Na<sub>3</sub>VS<sub>3</sub>Se (No. 160), fixed Ag<sub>3</sub>VS<sub>3</sub>Se cell; DFT (PBEsol); lowest optical phonon at the zone centre (negative if imaginary) -123.4 cm⁻¹
dicopper tin trisulfide (No. 9), H<sub>i</sub> defect, under the most favorable growth conditions for the defect; r²SCAN with HSE06 band edges (remark: further charges may be stable); formation energy with Fermi level at valence band top (charge +1) 1.01 eV; formation energy with Fermi level at valence band top (charge -1) 2.31 eV
MgZn7O8 (P3m1), Cu on Mg's site; the study of a defect (r²SCAN, against HSE06's band edges); defect's formation energy in mid-gap, under the growth that favours it 0.78 eV
defect chalcopyrite zinc gallium telluride, Al<sub>Zn</sub> defect, under the most favorable growth conditions for the defect; r²SCAN+rVV10 with HSE06 band edges (remark: further charges may be stable); formation energy with Fermi level in mid gap 0.26 eV
MgAlO(PO<sub>4</sub>) (No. 14); r2SCAN meta-GGA; theoretical least direct gap 5.87 eV
Ta<sub>2</sub>W<sub>3</sub>Ru<sub>4</sub> (No. 164); BEEF-vdW; energy of formation 0.04 eV/atom
BaH(OH) (No. 62), (101) face; r2SCAN meta-GGA; surface energy 0.47 J/m2
c-boron phosphide; HSE06+D3; volume 11.3 Å³/atom; vs measured: volume = 11.77 Å³/atom (diffraction)
La<sub>2</sub>Co<sub>3</sub>AgSi<sub>4</sub> (No. 21); r2SCAN meta-GGA; density 6.550 g/cm³; mean distance to the nearest neighbour 2.485 Å; lattice constant a 5.892 Å; lattice constant b 9.872 Å; lattice constant c 5.883 Å; mean distance from Ag to its 4 nearest neighbours 2.524 Å
α-zinc metaphosphate(100) surface, top layer a half layer of Zn, then O, from the bulk band edges; r2SCAN meta-GGA; surface electron affinity 1.41 eV
GdPdZn<sub>2</sub>(041) surface (No. 63); r2SCAN meta-GGA; surface energy 1.20 J/m2
TaNb<sub>3</sub>C<sub>2</sub>N<sub>2</sub> (No. 187), neutral O<sub>i</sub> defect, 32 atoms per supercell; rev-vdW-DF2; density of states within about 0.4 eV of the Fermi level 0.352 states/eV per atom
Ba4Zn3Ga5 (P-6m2); r2SCAN meta-GGA; electrons per atom (filled shells, Ga 4p) 3.0; band centre from the Fermi level (filled shells, Ga 4p) -1.63 eV
CdZnS2 (Pna21), Pm on Cd's site, in the growth that favours it most; r²SCAN with HSE06 band edges; formation energy with Fermi level in mid gap 0.61 eV
monoclinic KEuBeF6 (P2_1/m); r2SCAN meta-GGA; nearest neighbours (Be–F) 1.53 Å; nearest neighbours (Eu–F) 2.30 Å; nearest neighbours (K–F) 2.75 Å
PbO2 (Pnnm), at 4.5 GPa; MACE-MPA-0 (machine-learned potential); volume 14.2 Å³/atom; vs measured: PbO2 (P42/mnm) at ambient pressure: volume = 13.88 Å³/atom (diffraction)
CaAl9Bi2Sb7Te (R3m); r2SCAN meta-GGA; bulk modulus 50 GPa
BaMo3O10 (P21/c), Ta on Mo's site, site 4e at 0.33 0.65 0.63; r²SCAN with HSE06 band edges (remark: further charges may be stable); unpaired electrons (charge +2) 1; unpaired electrons (charge +1) 0.00; unpaired electrons (charge -1) 0.00
scandium nitride (No. 187); r2SCAN meta-GGA (remark: doubtful); lowest optical phonon at the zone centre (negative if imaginary) -133.9 cm⁻¹
LaUBe26 (F432); r2SCAN meta-GGA; reflectance (450 nm) 47 %; reflectance (550 nm) 45 %; reflectance (633 nm) 48 %; reflectance (650 nm) 48 %
Zr<sub>2</sub>GaGe<sub>3</sub> (No. 38); r2SCAN meta-GGA; resistivity at 300 K (a) 27 μΩ cm; resistivity at 300 K (b) 13 μΩ cm; resistivity at 300 K (c) 38 μΩ cm
CaGeF<sub>6</sub> (No. 148), at T = 300 K; r2SCAN meta-GGA; lattice thermal conductivity within one 100 nm grain (a) 1.4 W/(m K); lattice thermal conductivity within one 100 nm grain (b) 1.4 W/(m K); lattice thermal conductivity within one 100 nm grain (c) 1.8 W/(m K)
FeIn<sub>31</sub>Sn<sub>16</sub>Se<sub>16</sub> (No. 3); r²SCAN+rVV10; largest atomic moment 3.01 μB; magnetisation 0.02 T
BaBeNpS<sub>4</sub> (No. 11); r2SCAN meta-GGA; mean Bader basin volume (Ba) 26.5 Å³; mean Bader basin volume (Be) 1.9 Å³; mean Bader basin volume (Np) 19.0 Å³; mean Bader basin volume (S) 28.0 Å³
orthorhombic magnesium tin nitride, H<sub>i</sub> defect, under the most favorable growth conditions for the defect; r²SCAN with HSE06 band edges; formation energy with Fermi level in mid gap 0.51 eV
spinel LiCrGeO<sub>4</sub> (No. 74); HSE06 hybrid DFT; largest atomic moment 2.45 μB; magnetisation 0.00 T; lead of parallel spins over the best other order -15 meV per magnetic atom
Y<sub>2</sub>Pd<sub>2</sub>Al (No. 15); r2SCAN meta-GGA; interband ε2 (0.5 eV) 80; interband ε2 (0.75 eV) 57; interband ε2 (1 eV) 44; interband ε2 (1.25 eV) 34; interband ε2 (1.5 eV) 25; interband ε2 (2 eV) 13
InGa<sub>7</sub>Se<sub>5</sub>S<sub>3</sub> (No. 156), under biaxial strain of -4.5% in the (0001) plane, other dimensions fixed; HSE06+D3; mean distance to the nearest neighbour 2.387 Å; shortest distance from Ga to its first shell of neighbours 2.320 Å; longest distance from Ga to its first shell of neighbours 2.605 Å
vanadium dioxyfluoride (No. 1); r2SCAN meta-GGA; elastic constant (C24) 5.5 GPa; elastic constant (C25) 5.3 GPa; elastic constant (C26) 4.2 GPa; elastic constant (C34) 16.8 GPa; elastic constant (C35) 8.2 GPa; elastic constant (C36) -5.9 GPa
MoFe<sub>2</sub>Ni<sub>9</sub> (No. 123); r2SCAN meta-GGA; shear modulus 101 GPa; Young's modulus 264 GPa; Poisson ratio 0.30; density 9.17 g/cm³; hydrostatic bulk modulus 224 GPa; universal anisotropy index 0.62
BiGaGe<sub>10</sub>O<sub>24</sub> (No. 35); HSE06 hybrid DFT; theoretical band gap 1.99 eV
Ru<sub>2</sub>ZrSi (No. 63); r2SCAN meta-GGA; resistivity times mean free path along worst axis 18.7 ×10⁻¹⁶ Ω m²